Experiment gives PbTe (phase not stated) a band gap of 0.3 eV (thermal gap from high-temperature conductivity, approximate, intrinsic conductivity slope). Within DFT-HSE06, PbTe (lead monotelluride) [P63/mmc] is found to have a theoretical bandgap energy of 0.97 eV. TlGa15S16 [P3m1] was studied in HSE06+D3, where its theoretical bandgap energy equals 2.11 eV. Within DFT-r2SCAN, Ca4MgPt [F-43m] is found to have a theoretical bandgap energy of 0.00 eV. Within DFT-HSE06, La4SbSe2S [Imma] is found to have a theoretical bandgap energy of 0.00 eV. Within HSEsol, Sc3In2N5 [Immm] ((100)-plane biaxial strain: +3%) is found to have a theoretical bandgap energy of 1.79 eV. Within DFT-HSE06, SrPd3Si2 [Imma] is found to have a theoretical bandgap energy of 0.00 eV. Measurements on Ta2C (P-3m1) find a band gap of 0 eV (a metal, no gap). Within DFT-r2SCAN, alpha-ditantalum carbide is found to have a theoretical bandgap energy of 0.00 eV. La3Rh [Cmcm] was studied in DFT-r2SCAN, where its theoretical bandgap energy equals 0.00 eV. As measured, ZrO2 (P42/nmc) has a band gap of 5.8 eV (tetragonal). Within DFT-HSE06, tetragonal zirconium(IV) oxide is found to have a theoretical bandgap energy of 5.71 eV. π-yttrium orthoborate was studied in DFT-HSE06, where its theoretical bandgap energy equals 7.19 eV. LiCl2F8 [C2/c] was studied in DFT-HSE06, where its theoretical bandgap energy equals 0.00 eV. Within HSE06+D3(BJ), W3MoS2Se6 [P3m1] (+1.5% biaxial strain parallel to (0001), zero out-of-plane strain) is found to have a theoretical bandgap energy of 0.71 eV. CuAs2O6 [P-1] was studied in HSE06+D3, where its theoretical bandgap energy equals 3.93 eV. Ga2Al2NP3 [P3m1] was studied in HSE12s, where its theoretical bandgap energy equals 0.91 eV. Within DFT-HSE06, CsMg4Sb2As [P4/mmm] is found to have a theoretical bandgap energy of 1.42 eV. ZnMnIn2F6 [Fm-3m] was studied in DFT-HSE06, where its theoretical bandgap energy equals 3.71 eV. Within r²SCAN+rVV10, LiNiSb [F-43m] is found to have a theoretical bandgap energy of 0.00 eV. Within DFT-r2SCAN, Sr4SbAsBr2 [I-4m2] is found to have a theoretical bandgap energy of 1.42 eV. Within r²SCAN+rVV10, ZrTa2S6 [P-31m] is found to have a theoretical bandgap energy of 0.00 eV. When V2O3 (C2/c) is measured, the band gap is 0.75 eV (monoclinic, antiferromagnetic insulator, single crystal, optical conductivity). V2O3 (divanadium trioxide) [C2/c] was studied in r²SCAN+U, where its theoretical bandgap energy equals 0.77 eV. Ca2MgWO6 (calcium magnesium tungstate) [P21/c] was studied in DFT-HSE06, where its theoretical bandgap energy equals 4.87 eV. Within r²SCAN+U, NaMn(CO3)2 [P-1] is found to have a theoretical bandgap energy of 1.53 eV. Within DFT (LDA), CrCu2ZnN [P4/mmm] is found to have a theoretical bandgap energy of 0.00 eV. Within DFT-r2SCAN, Zr3NbO [Pm-3m] is found to have a theoretical bandgap energy of 0.00 eV. Within DFT-HSE06, ScSb2Se2S2Br [C2/m] is found to have a theoretical bandgap energy of 1.90 eV. Within SCAN, In4NP2As [P3m1] is found to have a theoretical bandgap energy of 0.00 eV. GaAlN2 [Cm] (-2.4% biaxial strain in the (001) plane) was studied in DFT-r2SCAN, where its theoretical bandgap energy equals 3.61 eV. Within DFT (LDA), ScTiCu [P4/nmm] is found to have a theoretical bandgap energy of 0.00 eV. K2Ba2NpO6 [C2/m] was studied in r²SCAN+U, where its theoretical bandgap energy equals 2.97 eV. K3US4 [P2/c] was studied in DFT-HSE06, where its theoretical bandgap energy equals 2.66 eV. Mg5Ag6Zn [Immm] was studied in DFT-r2SCAN, where its theoretical bandgap energy equals 0.00 eV. In experiments on BiTeCl (P63mc), the band gap is 0.7 eV (polar hexagonal layered, optical spectroscopy). Within DD-RSH-CAM with spin-orbit coupling, BiTeCl (bismuth tellurium chloride) [P63mc] (based on the r²SCAN-rVV10 crystal structure) is found to have a theoretical bandgap energy of 1.02 eV.